DFT results

[r2SCAN+rVV10] amorphous Si73B27 oxide (remark: a learned potential made the glass; the cells have voids): longitudinal speed of sound = 5.17 km/s, transverse elastic wave velocity = 3.03 km/s
[DFT (PBE)] AlB2-type B2Ta: longitudinal sound speed = 6.82 km/s, speed of sound (shear) = 4.01 km/s, Debye temperature θ_D = 629 K; vs measured: Debye temperature 452 K (calorimetric, low temperature, acoustic modes only convention, low-temperature heat capacity)
[MS2] GaP: longitudinal sound speed = 6.27 km/s, speed of sound (shear) = 3.72 km/s, Debye temperature θ_D = 446 K; vs measured: longitudinal speed of sound 6.32 km/s (298 K), transverse speed of sound 3.75 km/s, Debye temperature 446 K (sphalerite)
[RPBE] L12 Rh3Zr [No. 221]: longitudinal sound speed = 5.68 km/s, speed of sound (shear) = 3.18 km/s, Debye temperature θ_D = 418 K; vs measured: Debye temperature 436 K (calorimetric)
[DFT (r2SCAN)] chalcopyrite CuInSe2: longitudinal sound speed = 4.05 km/s, Debye temperature θ_D = 231 K; vs measured: longitudinal speed of sound 3.77 km/s (diamond-like, literature experiment), Debye temperature 218 K (chalcopyrite)
[optB88-vdW] zinc-blende BP [No. 216]: longitudinal sound speed = 11.3 km/s, speed of sound (shear) = 7.43 km/s, Debye temperature θ_D = 1061 K; vs measured: Debye temperature 985 K
[revPBE] beta-pyrochlore KO6Os2: longitudinal sound speed = 6.03 km/s, speed of sound (shear) = 3.53 km/s, Debye temperature θ_D = 472 K; vs measured: Debye temperature 280 K (β-pyrochlore)
[DFT (r2SCAN)] L12 AuCu3 [No. 221]: longitudinal sound speed = 4.31 km/s, speed of sound (shear) = 2.04 km/s, Debye temperature θ_D = 287 K; vs measured: Debye temperature 284 K